First-principles data

| Formula | Symmetry | System | Method | Remark | Result | experimental value |
|---|---|---|---|---|---|---|
| m-zirconium dioxide | - | oxygen vacancy paired with yttrium substituting for zirconium | HSE | - | E_bind ((Y_Zr–V_O)¹⁺ formed from Y_Zr¹⁻ + V_O²⁺, isolated defects minus complex) 0.63 eV; E_bind ((Y_Zr–V_O)⁰ formed from Y_Zr¹⁻ + V_O¹⁺, isolated defects minus complex) 0.42 eV; E_bind ((Y_Zr–V_O)¹⁻ formed from Y_Zr¹⁻ + V_O⁰, isolated defects minus complex) -0.03 eV | - |
| Pnma Sb2S3(100) on P-4m2 AlInP2(100) [zincblende (110)] | - | - | r2SCAN+rVV10 | - | work of separation per unit area 0.374 J/m2; minimum atom–atom distance between film and substrate 2.12 Å; interface dipole -0.0575 eV | - |
| Mn₄CoZnN₂ | No. 187 | - | r²SCAN | - | Bader partial charge averaged over Mn sites 0.92 e; Bader partial charge averaged over Co sites -0.37 e; Bader partial charge averaged over Zn sites -0.27 e; Bader partial charge averaged over N sites -1.51 e | - |
| Na₃AgIn₂ | No. 227 | - | r²SCAN | - | atomic volume 26.5 Å3/atom | volume = 26.87 Å³/atom (diffraction) |
| MnVSbO₆ | No. 60 | - | HSE | - | theoretical bandgap 2.08 eV | - |
| gray selenium | - | - | r2SCAN+rVV10 and r2SCAN | - | C11 22.7 GPa; C12 8.5 GPa; C13 21.4 GPa; C33 90.1 GPa; C44 22.7 GPa; C14 8.6 GPa | C11 = 19.8 GPa (at room temperature, on a single crystal), C12 = 7.3 GPa (trigonal, single crystal, 298 K), C13 = 20.2 GPa (at room temperature, on a single crystal), C33 = 74.1 GPa (hexagonal, single crystal, 300 K), C44 = 18.3 GPa (single crystal) |
| ScCr₆Si₆ | No. 191 | - | r²SCAN | - | optical reflectivity R at 450 nm 45 %; optical reflectivity R at 550 nm 49 %; optical reflectivity R at 633 nm 49 %; optical reflectivity R at 650 nm 49 % | - |
| AgIn₂SbTe₂ | No. 8 | - | r²SCAN | - | modulus of rigidity (G) 16 GPa; E-modulus 43 GPa | - |
| spinel Y2MgS4 | Fd-3m | Al on Mg's site | HSE | further charges may be stable | trap level E_t − E_v (0/1+) 2.74 eV; trap depth E_c − E_t (0/1+) 0.04 eV | - |
| MgBe₂Te₃ | No. 9 | interstitial tellurium | HSE | - | trap level E_t − E_v (1+/2+) 0.35 eV; trap depth E_c − E_t (1+/2+) 2.41 eV; trap level E_t − E_v (0/1+) 0.37 eV; trap depth E_c − E_t (0/1+) 2.38 eV; trap level E_t − E_v (1-/0) 2.07 eV; trap depth E_c − E_t (1-/0) 0.69 eV | - |
| MoOs3 | Pm-3m | - | r²SCAN | - | ΔH_f 0.04 eV/atom | - |
| Ni₂Si(100) contact on GdNbO₄(010) | - | - | r2SCAN+rVV10 with HSE06 band edges | this method failed a lab check: a barrier's change between two metals on one substrate; 4f levels left out | electron barrier height 0.91 eV; hole barrier height 4.28 eV | - |
| TlZnGaO₄ | No. 160 | - | an optimally tuned hybrid (PBE-based) | - | tuned SR EXX fraction 24.7 %; position variance ⟨r²⟩ − ⟨r⟩² of the tuning Wannier function 0.99 Å² | - |
| Rb₂USe₃ | No. 12 | - | r2SCAN+rVV10 | - | largest sphere-integrated spin magnetic moment 2.08 μ_B | - |
| Sr₃ZnIrO₆ | No. 15 | - | r²SCAN | - | total magnetic moment per atom 0.09 μB per atom | - |
| CsCeAuTe3 | Cmcm | - | r2SCAN+rVV10 | - | energy above the ground-state hull 1 meV per atom; cohesive energy of the solid 3.89 eV/atom; mass density 6.68 g/cm³; formation energy with SOC -1.153 eV/atom | - |
| Zr₂TaZn | No. 123 | - | r²SCAN | - | optical absorption per unit volume of a small spherical particle in water between 400 and 700 nm 14 μm²/μm³; optical absorption per unit volume of a small spherical particle in water between 700 and 1350 nm 6.5 μm²/μm³ | - |
| 2D heterostructure Mo₀.₅W₀.₅Se₂/HfSeS | - | - | HSE06 with r2SCAN's spin-orbit shift | - | theoretical band gap of HfSeS 1.41 eV; theoretical band gap of Mo₀.₅W₀.₅Se₂ 1.76 eV | - |
| double perovskite Cs₂AgInF₆ | - | (1 0 0)-oriented surface | r²SCAN | - | E_surf 0.37 J/m2 | - |
| ammonium chloride (NH₄Cl) | No. 186 | - | r2SCAN+rVV10 | - | theoretical bandgap 5.62 eV | - |
| C₉H₅NO₃ | No. 60 | - | r2SCAN+rVV10 | - | energy above the ground-state hull 370 meV per atom; cohesive energy of the solid 5.41 eV/atom; mass density 1.57 g/cm³ | - |
| Zn₂Si₂AsP₃ | No. 5 | lithium substituting for zinc | DD-RSH-CAM | - | trap level E_t − E_v (1-/0) 0.04 eV; trap depth E_c − E_t (1-/0) 1.90 eV | - |
| Zr₄SiAs | No. 124 | - | r²SCAN | - | electric field gradient V_zz at Zr 1.95 ×10²¹ V/m²; EFG asymmetry parameter η at the Zr site 0.45; magnitude of the Zr quadrupole coupling constant 8.30 MHz; highest NQR transition frequency for Zr 2.40 MHz; electric field gradient V_zz at Si 4.83 ×10²¹ V/m²; EFG asymmetry parameter η at the Si site 0.00 | - |
| wurtzite aluminum antimonide | - | (0001)-plane biaxial strain: -1.5% | GGA-PBEsol | - | strain energy per atom 5.100 meV per atom; mean in-plane stress σ_∥ (positive = tensile) -1.866 GPa | - |
| Dy₂OS₂ | No. 62 | fluorine substituting for oxygen, optimal growth conditions for forming the defect | r2SCAN with HSE06 band edges | further charges may be stable | ΔE_f(q = +1) with the Fermi energy at the VBM -2.39 eV | - |
| Si₂(CN₂)N₂ | No. 41 | titanium substituting for carbon | r2SCAN with HSE06 band edges | - | zero-phonon energy for electron capture at a centre of charge +1 4.14 eV; Franck–Condon shift for electron capture at charge +1 1.06 eV; mean phonon energy ħω for electron capture at q = +1 66 meV; classical barrier height E_b for radiationless electron capture at defect charge +1 2.24 eV; PL band maximum ħω_max for radiative capture of a CBM electron in charge state +1 3.08 eV; emission FWHM at 300 K for electron capture in charge state +1 0.67 eV | - |
| Tl₃Er₂YS₆ | No. 12 | - | r2SCAN+rVV10 | - | m_h* (⊥ ab plane) 0.20 m0; hole effective mass along [010] 0.62 m0; hole mass along the a-axis 0.63 m0 | - |
| zircon-type gadolinium vanadate | - | - | r²SCAN | - | number of electrons in occupied 2p states per O atom 4.8; band center ε_2p − E_VBM of occupied O states -1.88 eV | - |
| Nd₃BeAlSe₃S₄ | No. 186 | - | DD-r2SCANH | 4f levels left out | difference between the lowest direct and fundamental band gaps (E_dir − E_g) in DD-r2SCANH 0.18 eV | - |
| RbHgSb | No. 194 | - | r2SCAN+rVV10 | - | modulus of rigidity (G) 16 GPa; E-modulus 40 GPa | - |
| FrAgPS₃ | No. 12 | - | r2SCAN+rVV10 | - | valence-band separation E_v1 − E_v2 0.06 eV | - |
| RuPSe | P21/c | F on Se's site, in the growth that favours it most | r2SCAN with HSE06 band edges | - | ΔE_f(q = +1) with the Fermi energy at the VBM 1.77 eV; ΔE_f(q = 0) with the Fermi energy at the VBM 2.08 eV; ΔE_f(q = -1) with the Fermi energy at the VBM 2.75 eV | - |